DFT results

[PET-MAD-S 1.6 (machine-learned potential)] B2 RuGa (space group Pm-3m, cubic), at 6 GPa: volume = 13.1 Å³/atom; vs measured: RuGa (Pm-3m) at ambient pressure: volume 13.64 Å³/atom (diffraction)
[hybrid DFT (HSE06)] In4S5 (space group Pm): theoretical band gap = 2.40 eV; vs measured: In4S5 (phase not stated): band gap 0.9 eV (single crystal, 293 K, p-type, from half-maximum of long-wavelength photoresponse edge, photoconductivity spectral edge)
[PBE+D3] (H2SO4)2(N3S4)(HSO4) (space group P1, triclinic): net magnetic moment = 0.00 μB/atom
[DFT-PBEsol] NaTlO2 (space group R-3m, rhombohedral): hole mass (harmonic mean over directions) = 1.107 m_e
[DFT (r2SCAN)] LaZn (space group Cmcm, orthorhombic): largest atomic moment = 0.12 μB, magnetisation = 0.06 T, size of the spin polarisation at Fermi level = 3 %, lead of parallel spins over the best other order = 2 meV per magnetic atom
[DFT (r2SCAN)] ZrVGe2 (space group P4/mmm): density of states within about 0.2 eV of the Fermi level = 0.434 states/eV per atom, mean Fermi velocity = 3.087 10⁵ m/s, spin polarisation near the Fermi level = 48.49 %, largest spin moment on one atom = 1.404 μB
[DFT-PBEsol] rock-salt sodium fluoride (space group Fm-3m, cubic), -3% uniaxial strain along [110]: hole mass (harmonic mean over directions) = 2.267 m_e, energy relative to the unstrained cell = 2.741 meV/atom, uniaxial stress, positive in tension = -2.341 GPa
[r2SCAN+rVV10] TiOBr2 (space group C2/m): barrier to sliding = 2.83 meV/Å², barrier to sliding, at the harder gap if there are two = 2.83 meV/Å²
[r2SCAN+rVV10] In3I2Cl (space group C2/m, monoclinic): formation energy = -0.67 eV/atom
[DFT-PBEsol] MnFe2Ni3 (space group Pmmm), +1.5% biaxial strain in the (100) plane: density of states within about 0.2 eV of the Fermi level = 1.063 states/eV per atom, spin polarisation near the Fermi level = 25.56 %, largest spin moment on one atom = 2.462 μB, energy relative to the unstrained cell = 6.118 meV/atom, mean in-plane stress, positive in tension = 5.843 GPa
[PBEsol+DMFT at 600 K with a fixed double counting] Co5Ni (space group P-3m1, trigonal), double counting: fixed, kelvin: 600: magnetic ions' share of the states at the poorer edge of the gap by DMFT, taken as 0 if there is no gap or a wide band sets it = 0.0 %, mean lasting moment of the Co atoms by DMFT = 1.2 μB
[r2SCAN+rVV10] Tl2CuNbTe4 (space group C2, monoclinic): volume = 32.0 Å³/atom